DFT results

compound; symmetry; case; observed; method; remark; result
cubic ZnSc2O4; Fd-3m; vacancy on the Sc sublattice; -; r²SCAN with HSE06 band edges; -; "zero phonon line (electron capture at charge -2) 2.93 eV; relaxation energy (electron capture at charge -2) 1.10 eV; mean phonon energy (electron capture at charge -2) 54 meV; lower bound on the Huang Rhys factor (electron capture at charge -2) 20.2; classical barrier to nonradiative capture (electron capture at charge -2) 0.76 eV; emission peak if radiative (electron capture at charge -2) 1.83 eV"
GaN(000-1) contacted by HfNi2Ga; -; -; -; r²SCAN with HSE06 band edges; this method failed its lab check; "electron barrier 1.40 eV; hole barrier 1.75 eV"
tetragonal AgBi4F13; I-4; holes; -; HSE06+SOC; The holes are so heavy that they may hop rather than move in bands, which the calculation assumes; "Seebeck coefficient at 900 K (doping 1e+18 per cm³) 822 μV/K; Seebeck coefficient at 900 K (doping 1e+19 per cm³) 623 μV/K; Seebeck coefficient at 900 K (doping 1e+20 per cm³) 424 μV/K; Seebeck coefficient at 900 K (doping 1e+21 per cm³) 222 μV/K"
rhombohedral HgSnBi2; R-3m; -; -; r²SCAN+rVV10; -; bulk modulus 55 GPa
Sr5In2As6; Pbam; -; -; HSE; -; calculated band gap 0.75 eV
monoclinic La3SbBiAs; C2/c; at 1.5 GPa; -; r²SCAN; -; lowest optical phonon at the zone centre (negative if imaginary) 66.10 cm⁻¹
monoclinic NaAlAs; C2/m; on the lattice of NaInAs; -; DFT-LDA; -; density of states within about 0.2 eV of the Fermi level 0.071 states/eV per atom
PbLaSn2SiP3S12; P1; -; -; HSE; -; "calculated least direct gap 2.69 eV; calculated band gap with spin-orbit coupling 2.49 eV"
cubic Ti6Ru7Al16; Fm-3m; -; -; r²SCAN; -; "log moment slope with log volume 1.03; hydrostatic bulk modulus 152 GPa"
W2N3; P63/mmc; (0001) surface; -; r²SCAN; -; surface energy 0.05 J/m2
LiGd2OsO6; P21/c; -; -; r²SCAN; -; "energy above hull 0.0 meV/atom; cohesive energy 6.16 eV/atom; density 8.66 g/cm³; formation energy with spin-orbit coupling -2.680 eV/atom"
orthorhombic Ca4RhSn8; Pmm2; 119Sn Mössbauer effect; -; r²SCAN; -; mean isomer shift against CaSnO3 or SnO2 2.26 mm/s
rhombohedral LiZrTiTaC2S2; R3m; -; -; GGA-PBEsol; -; volume 13.2 Å³/atom
Nb2Ru3Ge2; R3m; holes; -; r²SCAN+SOC; The undoped crystal's own electrons and holes change the coefficient by 10 μV/K or more up to 10¹⁸ per cm³ at 300 K, up to 10¹⁹ at 600 K and up to 10²⁰ at 900 K, and the second set's often at heavier doping and lower temperature too. Those values, of which some even have their sign reversed, hang on the gap, and on giving electrons and holes the same relaxation time. HSE06 gives these bands a gap of 0.69 eV; "Seebeck coefficient at 300 K (doping 1e+18 per cm³) 455 μV/K; Seebeck coefficient at 300 K (doping 1e+19 per cm³) 326 μV/K; Seebeck coefficient at 300 K (doping 1e+20 per cm³) 164 μV/K; Seebeck coefficient at 300 K (doping 1e+21 per cm³) 54 μV/K"
tetragonal HfMnPt2; P4/mmm; -; -; r²SCAN; -; "states at Fermi level with spin-orbit coupling 0.34 per eV per atom; cohesive energy with spin-orbit coupling 5.77 eV/atom"
monoclinic ZrO2; P21/c; -3.6% uniaxial strain along [010], other dimensions held; unstrained ZrO2 (monoclinic, P21/c): smallest direct gap 5.3 eV (electron energy loss spectroscopy); GW (G0W0@HSE06); -; calculated smallest direct gap 6.232 eV